DFT results

Within PBEsol, Mo at the Ti position (MoTi) in tetragonal TiSb2 (I4/mcm) (1 in 8) is found to have an electronic density of states near the Fermi level (within about 0.4 eV) of 0.531 states/eV per atom.
La2PTe (P4/mmm) was studied in rSCAN (remark: doubtful), where its electronic density of states near the Fermi level (within about 0.4 eV) equals 0.394 states/eV per atom.
Co at the Fe position (CoFe) in C16 Zr2Fe (1 in 8) was studied in r²SCAN+rVV10, where its electronic density of states near the Fermi level (within about 0.4 eV) equals 0.955 states/eV per atom.
Within PBE, Sb substituting for Te (site 1 of 4) in WMoTe4 (P21/m) (12.5% Sb) is found to have an electronic density of states near the Fermi level (within about 0.4 eV) of 0.337 states/eV per atom.
pyrite-type RhSe2 (Pa-3) was studied in PBE, where its electronic density of states near the Fermi level (within about 0.4 eV) equals 0.666 states/eV per atom.
Within PBE, Hg substituting for In in CoCuInSb (Pmn21) (1 in 8) is found to have an electronic density of states near the Fermi level (within about 0.4 eV) of 0.619 states/eV per atom.
orthorhombic TaTiAl6 (Cmmm) was studied in PBEsol, where its electronic density of states near the Fermi level (within about 0.4 eV) equals 0.309 states/eV per atom, its G_H equals 102.2 GPa, its E_Hill equals 241.3 GPa, its highest Γ-point phonon frequency of the simulation cell equals 386.1 cm⁻¹, its ΔH_mix relative to TiAl3 (I4/mmm) and TaAl3 (I4/mmm) equals -7.015 meV/atom and its polycrystalline Poisson's ratio ν (Hill average) equals 0.180.
Within r²SCAN, fcc Pt is found to have an electronic density of states near the Fermi level (within about 0.4 eV) of 1.463 states/eV per atom.
A neutral C interstitial in TiWAlC (P-3m1) (32-atom cell) was studied in PBE, where its electronic density of states near the Fermi level (within about 0.4 eV) equals 0.374 states/eV per atom.
Within PBE, L12 AlCu3 is found to have an electronic density of states near the Fermi level (within about 0.4 eV) of 0.283 states/eV per atom.
Within LDA, rhombohedral Nb3Mo3Co7 (R3m) (-1% uniaxial strain along [0001]) is found to have an electronic density of states near the Fermi level (within about 0.4 eV) of 1.164 states/eV per atom, an E(ε) − E(0) of 1.835 meV/atom and a uniaxial tensile stress (negative in compression) of -4.489 GPa.
When V (Im-3m) is measured, the plasma energy is 5.16 eV (Drude fit by eye to infrared optical constants). cubic V (Im-3m) was studied in r²SCAN, where its electronic density of states near the Fermi level (within about 0.4 eV) equals 1.555 states/eV per atom, its Drude ħω_p (rms average over x, y and z) equals 8.196 eV and its direction-averaged resistivity scaling figure of merit (ρ_0λ) equals 3.538 10⁻¹⁶ Ω m².
Within r²SCAN+D3(BJ), purple plague (AuAl2) (Fm-3m) is found to have an electronic density of states near the Fermi level (within about 0.4 eV) of 0.289 states/eV per atom.
Within PBEsol, cubic CoFe2O4 (Fd-3m) is found to have an electronic density of states near the Fermi level (within about 0.4 eV) of 0.834 states/eV per atom, a degree of spin polarisation around E_F of -93.55 % and a maximum spin magnetic moment on a single atom of 2.175 μB.
trigonal Mg3Lu2Sc (P-3m1) was studied in LDA, where its electronic density of states near the Fermi level (within about 0.4 eV) equals 1.015 states/eV per atom, its highest Γ-point phonon frequency of the simulation cell equals 246.4 cm⁻¹ and its ΔH_mix relative to MgLu (Pm-3m) and MgSc (Pm-3m) equals 5.361 meV/atom.
Within PBE, NbWMoSi6 (Fmm2) is found to have an electronic density of states near the Fermi level (within about 0.4 eV) of 0.255 states/eV per atom.
monoclinic Hf3CN2 (P2/m) (+3% biaxial strain in the (100) plane, other dimensions held) was studied in r²SCAN, where its electronic density of states near the Fermi level (within about 0.4 eV) equals 0.260 states/eV per atom, its E(ε) − E(0) equals 41.23 meV/atom and its half-trace of the in-plane stress tensor (compression negative) equals 17.62 GPa.
Pu2C3-type Y2C3 was studied in LDA, where its electronic density of states near the Fermi level (within about 0.4 eV) equals 0.349 states/eV per atom.
ZrNi2Si2 (Fmmm) was studied in LDA, where its electronic density of states near the Fermi level (within about 0.4 eV) equals 0.588 states/eV per atom.
Within r²SCAN, a neutral Ge vacancy defect (VGe) in orthorhombic Ta2SiGe (Pmm2) (32-atom cell) is found to have an electronic density of states near the Fermi level (within about 0.4 eV) of 0.416 states/eV per atom.
rock-salt NbC (Fm-3m) was studied in PBEsol, where its electronic density of states near the Fermi level (within about 0.4 eV) equals 0.346 states/eV per atom and its highest Γ-point phonon frequency of the simulation cell equals 589.1 cm⁻¹.
Within rSCAN, cubic Ag3Rh (Pm-3m) is found to have an electronic density of states near the Fermi level (within about 0.4 eV) of 0.672 states/eV per atom.
Within PBEsol, tetragonal CoPtGeSi (P4mm) (remark: doubtful) is found to have an electronic density of states near the Fermi level (within about 0.4 eV) of 0.529 states/eV per atom.
Within PBE, cubic Ta3TiC4 (Pm-3m) is found to have an electronic density of states near the Fermi level (within about 0.4 eV) of 0.311 states/eV per atom and a ΔH_mix relative to TaC (Fm-3m) and TiC (Fm-3m) of -47.19 meV/atom.
trigonal Ag5Pb2O6 (P-31m) was studied in PBE+D3(BJ), where its electronic density of states near the Fermi level (within about 0.4 eV) equals 0.117 states/eV per atom.
Within AM05, a neutral Si vacancy defect (VSi) in rhombohedral GeSiCSn (R3m) (28-atom cell) is found to have an electronic density of states near the Fermi level (within about 0.4 eV) of 0.192 states/eV per atom.
Within LDA, Y at the Hf position (YHf) in cubic HfIr3 (Pm-3m) (1 in 8) is found to have an electronic density of states near the Fermi level (within about 0.4 eV) of 0.746 states/eV per atom.
Within LDA, trigonal Mo3VS4Se4 (P3m1) is found to have an electronic density of states near the Fermi level (within about 0.4 eV) of 0.208 states/eV per atom, a degree of spin polarisation around E_F of -4.52 % and a maximum spin magnetic moment on a single atom of 0.259 μB.
Within WC, cubic Co3NiSi8 (Pm-3m) is found to have an electronic density of states near the Fermi level (within about 0.4 eV) of 0.281 states/eV per atom.
Within LDA, trigonal Zr2WMoS8 (P3m1) (+0.75% uniaxial strain along [1-100]) (remark: doubtful) is found to have an electronic density of states near the Fermi level (within about 0.4 eV) of 0.159 states/eV per atom.
Within WC, neutral Pd on the Cd site (PdCd) in cubic Li2CdPd (Fm-3m) (32-atom cell) is found to have an electronic density of states near the Fermi level (within about 0.4 eV) of 0.303 states/eV per atom.
Within WC, bcc Ta is found to have an electronic density of states near the Fermi level (within about 0.4 eV) of 1.278 states/eV per atom.